SrYO(BO3) in Pnma, electrons; HSE06 + SOC; maximum power factor per unit relaxation time (PF/τ) at 300 K: 3.1 ×10¹⁰ W/(m K² s); maximum power factor per unit relaxation time (PF/τ) at 600 K: 8.9 ×10¹⁰ W/(m K² s); maximum power factor per unit relaxation time (PF/τ) at 900 K: 17 ×10¹⁰ W/(m K² s)
LiAlSi in F-43m, (311) surface, ending in half a plane of Si over Al; r2SCAN; workfunction: 4.2 eV
TaCuO3 in R-3c, temperature: 300; HSE06; lattice thermal conductivity along the most conductive direction at 300 K from the Boltzmann transport equation with HSE06: 6.01 W/m-K; mean lattice contribution to the thermal conductivity at 300 K with all elements monoisotopic (Boltzmann equation, HSE06): 5.36 W/m-K; four-phonon scattering rate normalized to the total rate for heat-carrying phonons at 300 K (BTE at the HSE06 level): 17.5 %; phonon MFP at 50% of cumulative κL at 300 K from the HSE06 Boltzmann transport equation: 9.5 nm; κ_lat (a axis, 300 K, HSE06 BTE): 5.00 W/m-K; κL along b at 300 K (BTE, HSE06): 5.00 W/m-K
pyrite-type MgTe2 in Pa-3; r2SCAN; net spin moment: 0.0 μB per atom
PdHf in Cmcm; WC; wavenumber of the lowest-lying optical phonon at the Brillouin zone centre (negative if imaginary): 94.18 cm-1
strontium peroxide (SrO2) in C2/c, S-for-O substitution (S_{O}); HSE06; (+/0) defect level above the top of the valence band: 1.15 eV; (+/0) defect level below the bottom of the conduction band: 4.02 eV
beryllium hypophosphite (Be(H2PO2)2) in P41212, Ga-for-Be substitution (Ga_{Be}); r²SCAN+rVV10 with HSE06 band edges; unpaired electron number in the q = +1 state: 0.00; unpaired electron number in the q = 0 state: 1; unpaired electron number in the q = -1 state: 0.00
PmNdO2S in P3m1; r2SCAN; valence-band hole effective mass within the ab plane: 0.98 m₀; hole effective mass along the c axis: 3.5 m₀
maucherite Ni11As8; r2SCAN; V/N: 13 Å^3/atom; vs experiment: volume = 13.56 Å³/atom (diffraction)
Li2RbSbCl6 in R-3; SevenNet-l3i5 (machine-learned potential); bulk modulus K: 14 GPa
Rh6YCaB4 in Pmmm; r2SCAN; avg. Bader charge (Ca): 1.37 e; avg. Bader charge (Y): 1.64 e; avg. Bader charge (Rh): -0.46 e; avg. Bader charge (B): -0.06 e
AlPSnS in P3m1; rVV10; ΔEf: -0.4 eV atom⁻¹